Simulation summary

Q: What does HSE06 give for Mg2YSi2 (P4/mmm)?
A: The calculated band-gap energy is 0.00 eV.

Q: What does DSH give for Al$_{2}$BP$_{2}$As (No. 119)?
A: The calculated band-gap energy is 1.56 eV.

Task: estimate the r²SCAN result for Mn$_{5}$Fe$_{5}$Si$_{6}$ (No. 38).
Answer: calculated band-gap energy 0.00 eV

Q: What does r²SCAN give for Mg$_{5}$Rh$_{6}$In (No. 71)?
A: The calculated band-gap energy is 0.00 eV.

Q: What does BEEF-vdW give for Fe$_{7}$Co (No. 166)?
A: The calculated band-gap energy is 0.00 eV.

Q: What does GW (G0W0@r²SCAN) give for CdZn5Se2Te4 (P3m1) (on the lattice of MgZn5Se2Te4)?
A: The calculated band-gap energy is 1.44 eV.

Task: estimate the HSE06+D3(BJ) result for C$_{22}$H$_{12}$S$_{2}$ (No. 4) (shear strain of +3% between the [010] and [100] directions) (remark: doubtful: the cells may differ in a second way, such as a distortion that only some of them made, so their differences needn't come from the stated change).
Answer: calculated band-gap energy 1.99 eV

Q: What does HSE06 give for CaZn$_{2}$S$_{3}$ (No. 12)?
A: The calculated band-gap energy is 2.65 eV.

Task: estimate the r²SCAN+rVV10 result for Rb$_{2}$SnTe$_{5}$ (No. 140).
Answer: calculated band-gap energy 0.81 eV

Task: estimate the HSE06 result for ordered AgGaSe$_{0.5}$S$_{1.5}$ (No. 5).
Answer: calculated band-gap energy 2.03 eV

Q: What does HSE06 give for LiAcNH (No. 129)?
A: The calculated band-gap energy is 1.34 eV.

Q: What does HSE06 give for CaY$_{15}$In$_{15}$SiO$_{48}$ (No. 1)?
A: The calculated band-gap energy is 4.32 eV.

Task: estimate the HSE06 result for TlMnInBr$_{6}$ (No. 163).
Answer: calculated band-gap energy 3.00 eV

Q: What does HSE06 give for KNpGeO$_{5}$ (No. 15)?
A: The calculated band-gap energy is 3.30 eV.

Task: estimate the OFR2 result for AlN (No. 136).
Answer: calculated band-gap energy 3.88 eV
Measurements on AlN (phase not stated) find a band gap of 6.2 eV (extrapolated to 0 K, Varshni fit).

Q: What does DD-r²SCANH give for CaSnO3 (R-3) (+0.75% shear strain between [0001] and [1-100])?
A: The calculated band-gap energy is 6.03 eV.
In the lab, unstrained CaSnO3 (R-3) shows a band gap of 4.4 eV (powder, optical absorption).

Q: What does HSE06 give for Ag(NH$_{3}$)I (No. 11)?
A: The calculated band-gap energy is 3.16 eV.

Q: What does HSE06 give for Gd3Si2O6Cl5 (C2/m)?
A: The calculated band-gap energy is 6.19 eV.

Task: estimate the r²SCAN result for SrZn11Ga (C2/m).
Answer: calculated band-gap energy 0.00 eV

Task: estimate the HSE06 result for Sr$_{2}$MgN$_{2}$ (No. 139).
Answer: calculated band-gap energy 0.31 eV

Task: estimate the HSE06 result for Sm(OH)2F (P21/m) (remark: 4f levels left out).
Answer: calculated band-gap energy 6.37 eV

Q: What does HSE06 give for TlCdSeCl (No. 156)?
A: The calculated band-gap energy is 2.32 eV.

Q: What does HSE06 give for Ag$_{2}$ZnSiTe$_{4}$ (No. 121)?
A: The calculated band-gap energy is 0.96 eV.

Task: estimate the MS-PBEl result for CoAsS$_{4}$ (No. 12).
Answer: calculated band-gap energy 0.48 eV

Task: estimate the HSE06 result for MgSc$_{3}$N (No. 221).
Answer: calculated band-gap energy 0.00 eV

Q: What does r²SCAN give for CeZnSn (No. 194)?
A: The calculated band-gap energy is 0.00 eV.

Task: estimate the HSE06 result for a chemically disordered alloy of Hf$_{0.125}$Zr$_{0.875}$SiO$_{4}$ (No. 141).
Answer: calculated band-gap energy 6.48 eV

Q: What does HSE06 give for Na$_{2}$NiSiO$_{4}$ (No. 10)?
A: The calculated band-gap energy is 4.62 eV.

Task: estimate the HSE06 result for Ag3Mn(IO3)6 (P-1).
Answer: calculated band-gap energy 2.44 eV

Task: estimate the HSE06 result for CaMg$_{2}$Br$_{6}$ (No. 12).
Answer: calculated band-gap energy 5.42 eV

Task: estimate the r²SCAN result for NaSrNbVO6 (P21).
Answer: calculated band-gap energy 0.32 eV

Q: What does HSE06 give for Ra$_{2}$FeThO$_{6}$ (No. 225)?
A: The calculated band-gap energy is 0.00 eV.